Computed values

Compound & Symmetry & System & Method & Remark & Result & expt. \\
\hline
Ge & Cmcm & - & CHGNet 0.3.0 (machine-learned potential) & - & lowest zone-centre optic mode frequency (negative when imaginary) 17.50 1/cm & - \\
intermetallic SrZn₂ & Fd3̄m & - & LDA & - & mean density of states in a window of roughly ±0.2 eV centred on EF 0.712 states/eV per atom & - \\
intermetallic AuGa₂ & Fm3̄m & - & r2SCAN & - & electrical resistivity at 300 K 10.2 μΩ cm & resistivity = 12.9 μΩ cm (293 K, quoted from Jan and Pearson) \\
LiH₅TeO₆ & P1 & - & r2SCAN+rVV10 & - & volume per atom 8.4 Å3/atom & - \\
In₂AlP₂Sb & Imm2 & (100) surface plane, 10.5 Å thick film & PBEsol & - & mean nearest-neighbour distance 2.497 Å; distance between the top and bottom atomic planes of the slab 9.352 Å; separation of the closest pair of atoms 2.345 Å & - \\
LiTl2LaCl6 & Fm-3m & - & r2SCAN+rVV10 & - & net spin moment 0.00 μB per atom & - \\
C₂S₂Cl₄ & P2₁/c & - & r2SCAN+D4 & - & volume per atom 22.1 Å3/atom & - \\
intermetallic Nb₈Mn₂Cu₅ & P4₂/mnm & - & PBE & - & ΔHf 0.12 eV/atom & - \\
CsCdSb (cesium cadmium antimonide) & P6₃/mmc & - & r2SCAN+rVV10 & - & volume per atom 39.7 Å3/atom & - \\
Ge5SSeTe3 & Cm & - & PBE & - & volume per atom 25.7 Å3/atom & - \\
ZB GaAs & - & (001) biaxial strain, ε = -4.5% & GW (G0W0@PBE) & - & calculated bandgap energy 1.24 eV & unstrained GaAs (F-43m): band gap = 1.43 eV (bulk) \\
NbRe2 & P-3m1 & - & PBE & doubtful: it includes the strain energy of another functional's geometry & ΔHf 0.01 eV/atom & - \\
fluorite-type PtAl2 & Fm-3m & - & PBEsol & - & mean density of states in a window of roughly ±0.2 eV centred on EF 0.388 states/eV per atom; mean magnitude of the group velocity on the Fermi surface 10.03 10⁵ m/s; shear modulus (VRH average) 41.67 GPa; E_VRH 113.7 GPa; elastic constant C11 186.6 GPa; elastic constant C12 116.8 GPa & - \\
RbBaCoH₆ (rubidium barium cobalt hydride) & F4̄3m & - & r2SCAN & - & D_calc 3.79 g/cm³; energy above the convex hull of competing phases -33 meV/atom; cohesive energy (E_coh) 2.84 eV/atom & - \\
tetragonal NiZn & - & - & PBE & - & elastic constant C13 135.9 GPa; elastic constant C33 176.4 GPa; elastic constant C44 106.3 GPa; Poisson's ratio (Hill) 0.316; longitudinal acoustic velocity (polycrystalline average) 5.232 km/s; S-wave velocity of the polycrystalline material 2.713 km/s & - \\
Li₂Zn₂W₃O₁₂ (lithium zinc tungsten oxide) & P1 & - & r2SCAN & - & volume per atom 14.4 Å3/atom & - \\
Li₂Sn₂Te₃ (lithium tin telluride) & R3̄m & - & r2SCAN, of the electrons alone & - & real part of the refractive index 3.910; n_max − n_min 0.783 & - \\
(H₃O)LiSeO₄ & Cc & - & r2SCAN & - & static relative permittivity 5.4 & - \\
Li2S & Pnma & - & HSE06 & - & calculated Eg^dir 5.15 eV & - \\
intermetallic Sr₂Ir & P3̄m1 & - & PBE & - & D_calc 5.25 g/cm³; energy above the convex hull of competing phases 217 meV/atom; cohesive energy (E_coh) 3.49 eV/atom; total DOS at the Fermi energy 0.69 per eV per atom & - \\
fluorite-type ScH₂ & - & - & PBE & without LO-TO splitting & highest Γ-point phonon frequency 1192 1/cm & - \\
W₂CoNiSi₂ (tungsten cobalt nickel silicide) & Ama2 & - & r2SCAN & - & D_calc 12.45 g/cm³; cohesive energy (E_coh) 6.16 eV/atom; total DOS at the Fermi energy 0.46 per eV per atom & - \\
Be2BrCl3 & Pc & - & HSE06 & - & ΔHf -1.42 eV/atom & - \\
InTi₄N₃ (indium titanium nitride) & P6̄m2 & - & r2SCAN & - & D_calc 6.09 g/cm³; energy above the convex hull of competing phases 34 meV/atom; cohesive energy (E_coh) 5.99 eV/atom; total DOS at the Fermi energy 0.18 per eV per atom & - \\
CsCdPO4 & P63 & - & a hybrid's calculation of manganese's light (HSE06 ΔSCF on r2SCAN+U's structure, scaled to measurement) & - & Mn²⁺ photoluminescence (PL) energy 2.47 eV & - \\
La₂SnS₅ (lanthanum tin sulfide) & Pbam & - & a fit to the RPA's screening (on r2SCAN's bands) & - & inverse screening radius 1.31 Å⁻¹ & - \\
LiOH & R3m & [0001] axis strained uniaxially by -1.5% & PBEsol & - & static relative permittivity 7.8 & - \\
intermetallic Au₄Al & P4/mcc & without spin polarization & r2SCAN & - & volume per atom 17.9 Å3/atom & Au4Al (P213): volume = 16.59 Å³/atom (diffraction) \\
AlB2-type TaB2 & P6/mmm & - & PBEsol & - & elastic constant C44 233.9 GPa; Poisson's ratio (Hill) 0.223; longitudinal acoustic velocity (polycrystalline average) 7.009 km/s; S-wave velocity of the polycrystalline material 4.183 km/s; Debye temperature derived from elastic moduli 661.3 K & Debye temperature = 545 K \\
Th₂Sb₂AsS & P4mm & - & PBEsol & - & phonon-limited electrical resistivity at 300 K in the lowest-resistivity direction 8.02 μΩ cm; electrical resistivity anisotropy ratio (max/min) 131.61; electron-phonon resistivity at 77 K in the Ziman approximation 2.07 μΩ cm; temperature coefficient of resistivity (TCR) due to electron-phonon scattering at 300 K 0.35 % per K; electron momentum relaxation time at 300 K (Drude model) 17.1 fs; plasma frequency (PBEsol) 4.89 eV & - \\
KCu₃Se₃ (potassium copper selenide) & Pm3̄n & - & PBEsol & - & D_calc 5.13 g/cm³; total DOS at the Fermi energy 0.66 per eV per atom & - \\
Ca₇Hg₅O₆Br₁₂ & P2₁/m & - & r2SCAN+rVV10 & - & volume per atom 24.7 Å3/atom & - \\